Computed values

## Cu3TaTe4 [P-43m]
r²SCAN+rVV10 results
volume: 26 Å³/atom

## SnTiBa2O6 [Fm-3m, #225]
HISS results
volume: 13 Å³/atom

## PdRhAs [P4/nmm, #129]
DFT-PBEsol results
volume: 15 Å³/atom

## Ni3W2P [R-3m, #166]
DFT-r2SCAN results
volume: 12 Å³/atom

## CrVO4-type VInO4
DFT (LDA) results
volume: 13 Å³/atom
measured: volume 13.53 Å³/atom (diffraction)

## Pd2Al3 [P63/mmc], at 6 GPa
PET-OMAD-S (machine-learned potential) results
volume: 16 Å³/atom

## PtCoSe4 [C2/m, #12]
r²SCAN+rVV10 results
volume: 19 Å³/atom

## AlWO4 [Cmmm, #65], +2% biaxial strain parallel to (001)
DFT (LDA) results
volume: 10 Å³/atom
measured: unstrained AlWO4 (C2/m): volume 9.78 Å³/atom (diffraction)

## ScIr2Ga3 [Cmcm]
DFT-r2SCAN results
volume: 17 Å³/atom

## AlIn4Sb2P3 [Cm, #8]
DFT (LDA) results
volume: 27 Å³/atom

## ordered In0.5Ga0.5O [C2/c, #15]
DFT-r2SCAN results
volume: 17 Å³/atom

## Mn13Si3 [P4mm, #99]
DFT-r2SCAN results
volume: 13 Å³/atom